Simulation summary

According to r2SCAN, BaCa2YPt [P4/mmm] has an average volume per atom of 37.1 Å³/atom.
At the r2SCAN+U level, Ni2SiO4 (dinickel orthosilicate) [P63mc] shows an average volume per atom of 9.7 Å³/atom. Experimentally, Ni2SiO4 (Pnma) has a volume of 10.10 Å³/atom (298 K, diffraction).
According to r2SCAN, Sr2Mg2As3 [C2/m] has an average volume per atom of 26.0 Å³/atom.
According to r2SCAN, FrClO4 [Pnma] has an average volume per atom of 20.5 Å³/atom.
According to r2SCAN+rVV10, MgCoTe3 [Pmn21] has an average volume per atom of 23.7 Å³/atom.
According to r2SCAN+U, LaNpCl6 [P-6] has an average volume per atom of 26.5 Å³/atom.
According to MACE-MPA-0 (machine-learned potential), Ta3Co4Al [P4/mmm] has an average volume per atom of 13.6 Å³/atom.
At the PBEsol level, Na2PbGeSe4 [Cm] shows an average volume per atom of 24.4 Å³/atom.
According to r2SCAN+rVV10, NaAuH3 [P-1] has an average volume per atom of 13.1 Å³/atom.
According to LDA, HfAu3 [Pmmn] has an average volume per atom of 17.1 Å³/atom.
According to r2SCAN, Ni3FeS4 [P-43m] has an average volume per atom of 17.1 Å³/atom.
According to r2SCAN+rVV10, KNb2PS10 [Pca21] has an average volume per atom of 23.2 Å³/atom.
According to r2SCAN, rock-salt SrO [Fm-3m] has an average volume per atom of 17.2 Å³/atom. Measurements on it find a volume of 17.19 Å³/atom (298 K, diffraction).
According to r2SCAN+rVV10, NaAgCl4 [P21/c] has an average volume per atom of 24.1 Å³/atom.
According to r2SCAN, La3Ni3Si [C2/m] has an average volume per atom of 22.0 Å³/atom.
At the r2SCAN level, NbW [Cmmm] shows an average volume per atom of 16.7 Å³/atom.
According to r2SCAN, CrNi5Rh2 [Pbam] has an average volume per atom of 11.7 Å³/atom.
According to r2SCAN+rVV10, Hf2TiS5Se [Cm] has an average volume per atom of 21.9 Å³/atom.
At the BEEF-vdW level, Sr3Mg2Li2As4 [P-3m1] shows an average volume per atom of 24.9 Å³/atom.
According to AM05, In4As3Bi [P-43m] has an average volume per atom of 30.7 Å³/atom.
According to r2SCAN, Y3Ag3Zn8 [Immm] has an average volume per atom of 18.2 Å³/atom.
At the r2SCAN level, CuScAs2O7 [C2] shows an average volume per atom of 12.6 Å³/atom.
According to r2SCAN, Li3MgZrNb3W4O24 [R3] has an average volume per atom of 11.8 Å³/atom.
According to rev-vdW-DF2, WSn2S6 [C2/m] (uniaxially strained by +2% along [010]) has an average volume per atom of 22.7 Å³/atom.